Formula	Space group	System	Method	Remark	Result	experimental value
VZn₂Se₂S₂	C2, #5	(1+1) SL	SevenNet-l3i5 (machine-learned potential)	-	Hill-averaged shear modulus GH 18.09 GPa; Hill Young's modulus EH 46.50 GPa; maximum phonon frequency at Γ (simulation cell) 363.5 cm-1; Voigt-Reuss-Hill Poisson ratio ν_VRH 0.286; polycrystalline P-wave velocity 3.821 km s⁻¹; S-wave velocity of the polycrystalline material 2.093 km s⁻¹	-
K3ScSb2Se6	C2/m	-	r2SCAN+rVV10	-	electron DOS mass mde 0.99 m_0; electron effective density of states (Nc) at room temperature 2.5e+19 per cm³; ΔE to next CB 0.67 eV; effective mass of a hole (m*h) 0.58 m_0; density of states effective mass of holes 4.3 m_0; effective DOS Nv (T = 300 K) 2.3e+20 per cm³	-
MoW₅	Cmmm, #65	-	r2SCAN meta-GGA	-	theoretical Eg (with SOC) 0.00 eV	-
CuPd₃Zr₂	P4mm, #99	-	r2SCAN meta-GGA	-	electric field gradient Vzz at Cu -1.82 ×10²¹ V/m²; Cu quadrupolar asymmetry parameter ηQ 0.00; magnitude of the Cu quadrupole coupling constant 9.68 MHz; max. NQR freq. (Cu) 4.84 MHz	-
AlPd₂Ca	P6₃/mmc, #194	-	r2SCAN meta-GGA	-	magnitude of the Pd quadrupole coupling constant 49.6 MHz; max. NQR freq. (Pd) 14.9 MHz; electric field gradient Vzz at Al 3.44 ×10²¹ V/m²; Al quadrupolar asymmetry parameter ηQ 0.00; magnitude of the Al quadrupole coupling constant 12.2 MHz; max. NQR freq. (Al) 3.65 MHz	-
AgHfB	P3̄m1, #164	-	r2SCAN meta-GGA	-	average net Bader charge per Hf atom 1.40 e; average net Bader charge per Ag atom -0.45 e; average net Bader charge per B atom -0.95 e	-
In₂CuAgTe₄	I4̄2m, #121	-	r2SCAN + SOC	The undoped crystal's own electrons and holes change the coefficient by 10 μV/K or more up to 10¹⁸ per cm³ at 300 K, up to 10¹⁹ at 600 K and up to 10²⁰ at 900 K, and the second set's often at heavier doping and lower temperature too. Those values, of which some even have their sign reversed, hang on the gap, and on giving electrons and holes the same relaxation time. r2SCAN usually makes a gap too narrow. HSE06 gives these bands a gap of 0.52 eV	undoped a-axis Seebeck coefficient at room temperature -148 μV K⁻¹; undoped a-axis Seebeck coefficient at 600 K -135 μV K⁻¹; undoped a-axis Seebeck coefficient at 900 K -122 μV K⁻¹; undoped c-axis Seebeck coefficient at room temperature -143 μV K⁻¹; undoped c-axis Seebeck coefficient at 600 K -118 μV K⁻¹; undoped c-axis Seebeck coefficient at 900 K -103 μV K⁻¹	-
matlockite-type BaClF	-	-	HSE06+D3	-	Debye characteristic temperature 253 K	-
P63/mmc BaAgP(0001) on R-3c Ga2O3(0001)	-	-	r2SCAN+rVV10 with HSE06 band edges	-	valence-band offset (BaAgP minus Ga₂O₃) 4.32 eV; conduction-band offset (BaAgP minus Ga₂O₃) 0.42 eV	-
fergusonite YNbO4	C2/c	at 600 K	r2SCAN meta-GGA	-	percentage ratio of third-order to harmonic forces under classical thermal sampling 20; percent of heat-carrying phonon scattering due to four-phonon processes 15; percentage of lattice thermal conductivity from wave-like tunnelling 25	-
HgMg₃S₄	P4̄3m, #215	-	an optimally tuned hybrid with spin-orbit coupling	-	theoretical Eg 3.71 eV	-
CrRuRh2	I4/mmm	-	r2SCAN meta-GGA	-	reflection dip wavelength λ_dip 410 nm; reflectance at the dip 66 %	-
VMoS₃Se	Pm, #6	keeping the HfVS₃Se lattice	DFT-LDA	-	mean density of states in a window of roughly ±0.2 eV centred on EF 0.696 states/eV per atom	-
Rh2O3	R-3c	-	HSE06 hybrid DFT	-	formation energy from the elements -0.88 eV/atom	Rh2O3 (phase not stated): formation enthalpy -91.5 kcal/mol (298 K)
Ta₂Si	P3̄m1, #164	-3% (101̄0) biaxial strain	HISS	-	lowest optical phonon frequency at Γ (imaginary shown as negative) 131.1 cm-1	-
Sc2PdAu	P4/mmm	-	r2SCAN meta-GGA	-	second-order elastic constant C11 163 GPa; second-order elastic constant C12 95.3 GPa; second-order elastic constant C13 99.2 GPa; second-order elastic constant C33 159 GPa; second-order elastic constant C44 42.2 GPa; second-order elastic constant C66 42.6 GPa	-
Y2Ni6Ga	C2/m	-	r2SCAN meta-GGA	-	interband ε2 at 3 eV 13; interband ε2 at 5 eV 6.7	-
ZrThF₈	P2₁/c, #14	-	HSE06 hybrid DFT	-	theoretical Eg 8.25 eV	-
In₄Bi₂S₉	P3̄c1, #165	sulfur antisite on the indium site, Wyckoff position 4d (1/3, 2/3, 0.02), most favorable growth conditions for the defect	r2SCAN with HSE06 band edges	further charges may be stable	E_form (EF at midgap) 1.52 eV	-
U₂LaO₆	P2₁, #4	-	r2SCAN+U	-	net spin moment with SOC 2.83 μB per formula unit	-
Mg2Y3In	P-3m1	-	HSE06 hybrid DFT	-	theoretical Eg 0.00 eV	-
Cr₃P₄O₁₄	P1̄, #2	-	HSE06 hybrid DFT	-	max. abs. magnetic moment per Cr atom (within atomic spheres) 3.24 μB	-
K₂ZrSi₃O₉·H₂O	P2₁2₁2₁, #19	-	r2SCAN meta-GGA	-	3p orbital population per K atom (occupied states) 6.0; K 3p-band center vs. VBM (occupied states) -11.05 eV; 4d orbital population per Zr atom (occupied states) 1.7; Zr 4d-band center vs. VBM (occupied states) -2.85 eV; 1s orbital population per H atom (occupied states) 0.4; H 1s-band center vs. VBM (occupied states) -5.95 eV	-
Li₂NiFe	P4mm, #99	-	DFT (PBEsol)	-	orbital magnetic moment μL of the most magnetic species 0.075 μB	-
CdN₃	P2₁/c, #14	-	PET-OMat-S+D3(BJ) (machine-learned potential)	doubtful: it relaxed to a cell whose proportions differ from the given one's by over 8%	V/N 15.0 A^3/atom	-
Au₄Ba₂K	I4̄2d, #122	-	r2SCAN meta-GGA	-	bulk modulus B0 29 GPa	-
InCu	P6₃/mmc, #194	-	SevenNet-0 (machine-learned potential)	-	lowest optical phonon frequency at Γ (imaginary shown as negative) 80.01 cm-1	-
Ni₅PdCo	Imm2, #44	-	EAM (force field)	-	bulk modulus B0 165 GPa	-
TlHg	Pm3̄m, #221	(1 1 0) face, d_slab = 13.3 Å	HSE06 hybrid DFT	-	theoretical Eg 0.00 eV	-
α-Al₂O₃	-	complex of zinc at the aluminum position and magnesium at the aluminum position	HSE06 hybrid DFT	-	binding energy (> 0 is attractive) for Mg_{Al}⁰ + Zn_{Al}¹⁺ ⇌ (Mg_{Al}-Zn_{Al})¹⁺ 0.25 eV; binding energy (> 0 is attractive) for Mg_{Al}⁰ + Zn_{Al}⁰ ⇌ (Mg_{Al}-Zn_{Al})⁰ 0.42 eV; binding energy (> 0 is attractive) for Mg_{Al}¹⁻ + Zn_{Al}⁰ ⇌ (Mg_{Al}-Zn_{Al})¹⁻ 0.17 eV; binding energy (> 0 is attractive) for Mg_{Al}¹⁻ + Zn_{Al}¹⁻ ⇌ (Mg_{Al}-Zn_{Al})²⁻ -0.46 eV	-
C₇H₄N₂O₂Se	P2₁, #4	-	r2SCAN+rVV10	-	V/N 11.6 A^3/atom	volume 12.51 Å³/atom (273 K, diffraction)
CuAg₂AsS₄	Pmn2₁, #31	-	r2SCAN meta-GGA	-	D_calc 4.79 g cm⁻³; ΔE vs. competing phases 25 meV/atom; cohesion energy 3.22 eV/atom	-